wurtzite CdSe (P63mc): calculated and measured properties

### Static dielectric constant
| source | value | notes |
|---|---|---|
| revPBE | 11.8 | calculated |
| PBE0 | 9.34 | calculated |
| HSE06+D3 | 8.84 | calculated |
| HSE | 9.43 | calculated |
| r²SCAN0 | 8.89 | calculated |
| GGA-PBE | 11.6 | calculated |
| DFT-LDA | 11.1 | calculated |
| r²SCAN | 9.6 | calculated |
| revPBE+D3 | 10.3 | calculated |
| r²SCAN and r²SCAN+rVV10 | 9.59 | calculated |
| B3LYP | 10.4 | calculated |
| BLYP | 13.3 | calculated |
| r²SCANh | 9.35 | calculated |
| GGA-PBEsol | 11.1 | calculated |
| expt. | 9.7 | low frequency |
| expt. | 9.73 | wurtzite |

### Longitudinal speed of sound
| source | value | notes |
|---|---|---|
| MACE-MPA-0+D3(BJ) (machine-learned potential) | 3.296 km/s | calculated |
| SevenNet-l3i5 (machine-learned potential) | 3.429 km/s | calculated |
| Stillinger-Weber (force field) | 4.073 km/s | calculated |
| HSE | 3.633 km/s | calculated |
| r²SCAN | 3.612 km/s | calculated |
| PBEsol+D3(BJ) | 3.611 km/s | calculated |
| r²SCAN+D3(BJ) | 3.607 km/s | calculated |
| GGA-PBEsol | 3.576 km/s | calculated |
| SevenNet-0 (machine-learned potential) | 3.388 km/s | calculated |
| DFT-LDA | 3.687 km/s | calculated |
| PET-OMAD-S (machine-learned potential) | 3.528 km/s | calculated |
| AM05 | 3.559 km/s | calculated |
| PET-MAD-S 1.6 (machine-learned potential) | 3.56 km/s | calculated |
| GGA-PBE | 3.485 km/s | calculated |
| expt. | 3.86 km/s | single crystal, 300 K, piezoelectrically active mode |
| expt. | 3.57 km/s | single crystal, low temperature, resonant Brillouin scattering |
| expt. | 3.68 km/s | polycrystal, 295 K, ultrasonic pulse-echo |
| expt. | 3.63 km/s | - |

### Debye temperature
| source | value | notes |
|---|---|---|
| PBE+D3(BJ) | 170.3 K | calculated |
| r²SCAN | 179.8 K | calculated |
| MS2 | 177.1 K | calculated |
| PET-MAD-S 1.6 (machine-learned potential) | 187.1 K | calculated |
| GGA-PBEsol | 178.8 K | calculated |
| GGA-PBE | 179.3 K | calculated |
| revPBE+D3(BJ) | 148.7 K | calculated |
| MACE-MPA-0+D3(BJ) (machine-learned potential) | 159 K | calculated |
| DFT-LDA | 180.4 K | calculated |
| PBEsol+D3(BJ) | 169.4 K | calculated |
| PET-OMAD-S+D3(BJ) (machine-learned potential) | 166.7 K | calculated |
| HSE | 187 K | calculated |
| Stillinger-Weber (force field) | 255.3 K | calculated |
| PBE+D3 | 168.5 K | calculated |
| expt. | 181 K | - |
| expt. | 180 K | - |

### C11
| source | value | notes |
|---|---|---|
| vdW-DF3-opt2 | 67.8 GPa | calculated |
| SevenNet-l3i5+D3(BJ) (machine-learned potential) | 65.2 GPa | calculated |
| GGA-PBE | 65.84 GPa | calculated |
| revPBE | 60.9 GPa | calculated |
| r²SCANh | 74.1 GPa | calculated |
| DFT-LDA | 79.58 GPa | calculated |
| PBE0 | 73.7 GPa | calculated |
| r²SCAN | 72.6 GPa | calculated |
| GGA-PBEsol | 72.98 GPa | calculated |
| optB86b-vdW | 67.3 GPa | calculated |
| PBEsol+D3(BJ) | 77.21 GPa | calculated |
| optB88-vdW | 65.6 GPa | calculated |
| HSE | 73.1 GPa | calculated |
| PET-OMAD-S+D3(BJ) (machine-learned potential) | 73.34 GPa | calculated |
| expt. | 74.1 GPa | hexagonal, single crystal, constant electric field |

### Melting point
| source | value | notes |
|---|---|---|
| r²SCAN | 1387 K | calculated |
| expt. | 1239 °C, or 1512 K | under 0.41 atm vapour pressure |
| expt. | 1250 °C, or 1523 K | - |
| expt. | 1258 °C, or 1531 K | hexagonal |

### Density
| source | value | notes |
|---|---|---|
| HSE06+D3 | 5.73 g/cm³ | calculated |
| HSE | 5.478 g/cm³ | calculated |
| GGA-PBEsol | 5.627 g/cm³ | calculated |
| PBE+D3(BJ) | 5.544 g/cm³ | calculated |
| HSEsol | 5.68 g/cm³ | calculated |
| r²SCAN | 5.493 g/cm³ | calculated |
| DFT-LDA | 5.836 g/cm³ | calculated |
| r²SCAN+D3(BJ) | 5.581 g/cm³ | calculated |
| GGA-PBE | 5.325 g/cm³ | calculated |
| r²SCAN+rVV10 | 5.59 g/cm³ | calculated |
| expt. | 5.66 g/cm³ | - |
| expt. | 5.74 g/cm³ | 300 K |
| expt. | 5.68 g/cm³ | hexagonal, single crystal, 293 K |

### Thermal expansion at 300 K
| source | value | notes |
|---|---|---|
| GGA-PBEsol | 3.408 10⁻⁶/K | calculated |
| PET-OMAD-S (machine-learned potential) | 4.075 10⁻⁶/K | calculated |
| r²SCAN+rVV10 | 3.2 10⁻⁶/K | calculated |
| r²SCAN | 3.824 10⁻⁶/K | calculated |
| expt. | 3.8 10⁻⁶/K | 300 K |

### Formation energy
| source | value | notes |
|---|---|---|
| PBE0 | -0.77 eV/atom | calculated |
| rVV10 | -0.569 eV/atom | calculated |
| vdW-DF2 | -0.615 eV/atom | calculated |
| HSE06+D3(BJ) | -0.689 eV/atom | calculated |
| PBE+D3 | -0.617 eV/atom | calculated |
| SevenNet-0+D3(BJ) (machine-learned potential) | -0.568 eV/atom | calculated |
| r²SCAN | -0.764 eV/atom | calculated |
| rev-vdW-DF2 | -0.569 eV/atom | calculated |
| HSE | -0.76 eV/atom | calculated |
| GGA-PBEsol | -0.559 eV/atom | calculated |
| PET-MAD-S 1.6+D3(BJ) (machine-learned potential) | -0.74 eV/atom | calculated |
| PET-OMat-S+D3(BJ) (machine-learned potential) | -0.551 eV/atom | calculated |
| GGA-PBE | -0.622 eV/atom | calculated |
| DFT-LDA | -0.539 eV/atom | calculated |
| expt. | -136 kJ/mol, or -0.705 eV/atom | formation enthalpy, α (hexagonal), 298 K |
| expt. | -34.6 kcal/mol, or -0.75 eV/atom | formation enthalpy, wurtzite, 298 K |

### Entropy at 300 K
| source | value | notes |
|---|---|---|
| GGA-PBEsol | 86.56 J/(K mol CdSe) | calculated |
| r²SCAN | 86.66 J/(K mol CdSe) | calculated |
| PET-OMAD-S (machine-learned potential) | 87.02 J/(K mol CdSe) | calculated |
| expt. | 83.3 J/(mol K) | standard entropy, hexagonal, 298 K |
| expt. | 86.3 J/(mol K) | standard entropy, α, 298.15 K, emf |
| expt. | 86.76 J/(mol K) | standard entropy, α, 298.15 K, low-temperature calorimetry |
| expt. | 84.1 J/(mol K) | standard entropy, α, 298.15 K, second-law evaluation of vapour pressures, Knudsen torsion effusion |

### C33
| source | value | notes |
|---|---|---|
| r²SCAN | 82.22 GPa | calculated |
| GGA-PBE | 73.65 GPa | calculated |
| DFT-LDA | 90.68 GPa | calculated |
| SevenNet-0 (machine-learned potential) | 67.14 GPa | calculated |
| GGA-PBEsol | 82.37 GPa | calculated |
| SevenNet-l3i5+D3(BJ) (machine-learned potential) | 77.22 GPa | calculated |
| MACE-MPA-0 (machine-learned potential) | 68.6 GPa | calculated |
| PBE0 | 82 GPa | calculated |
| HSE | 81.2 GPa | calculated |
| r²SCAN+SOC | 81.64 GPa | calculated |
| PBE+rVV10L | 76.27 GPa | calculated |
| r²SCAN+D4 | 83.1 GPa | calculated |
| PET-OMat-S (machine-learned potential) | 74.54 GPa | calculated |
| PBEsol+D3 | 85.5 GPa | calculated |
| expt. | 83.6 GPa | single crystal, 298 K |
| expt. | 83.55 GPa | hexagonal, single crystal, 298 K |
| expt. | 84.3 GPa | hexagonal, single crystal, 298 K |
| expt. | 84.51 GPa | single crystal, 300 K |